Within r²SCAN, the Sr-Cu-Ga compound SrCuGa3 [Cmcm, no. 63] is found to have a Cu–Ga nearest-neighbor distance of 2.47 Å and a Sr–Ga nearest-neighbor distance of 3.23 Å.
Within PBEsol, the Zr-Pd-Ni-Ga compound ZrPdNiGa [F-43m, no. 216] is found to have a lowest zone-center optical phonon frequency (negative if imaginary) of 77.33 cm^-1.
the scandium bismuth sulfide Sc2BiS [R-3m, no. 166] was studied in PBEsol, where its atomic volume equals 21.1 A^3/atom.
the sodium strontium iron hydride NaSrFeH6 [F-43m, no. 216] was studied in HSE06, where its theoretical direct band gap equals 3.37 eV.
Within r²SCAN, MoZnGa2 [I4/mmm] is found to have a nearest-neighbour Ga–Ga distance of 2.64 Å and a Mo–Zn nearest-neighbor distance of 2.64 Å.
Within r²SCAN+rVV10, C12H12Cu2O4S4 [P2_1/c, no. 14] is found to have a Vzz at the Cu nucleus of 1.95 ×10²¹ V/m², a Cu quadrupolar asymmetry parameter ηQ of 0.96, a Cu NQCC (absolute value) of 10.4 MHz and a highest nuclear quadrupole resonance frequency of copper of 5.92 MHz.
Experimentally, CuAlTe2 (I-42d) has a thermal conductivity of 5.6 W/(m K) (300 K, less the electrons' part) and a thermal conductivity of 0.032 W/(cm K) (chalcopyrite). the copper aluminum telluride CuAlTe2 [I-42d, no. 122] (temperature: 300) was studied in Boltzmann equation in PET-MAD, on a structure that the potential relaxed and DFT didn't, where its ratio of coherences' conductivity κC to total lattice thermal conductivity at 300 K (Boltzmann equation, machine-learned force field) equals 1.11 %, its relative contribution of four-phonon processes to the scattering of heat-carrying modes at 300 K, from the Boltzmann transport equation with a machine-learned potential equals 16.7 %, its κ-weighted median phonon MFP (MLIP, BTE, 300 K) equals 199.4 nm, its 300 K lattice thermal conductivity (LTC) along a from the Peierls–Boltzmann equation using a machine-learned potential equals 10.74 W m-1 K-1, its κph,b (300 K, MLIP + BTE) equals 10.74 W m-1 K-1 and its phonon thermal conductivity along the c axis at 300 K from the BTE with an ML potential equals 10.27 W m-1 K-1.
Within r²SCAN+rVV10, GaN (11-20) [P6_3mc]/BaAu2P4 (001) [Fddd] is found to have a minimum distance across the interface d_min of 1.78 Å.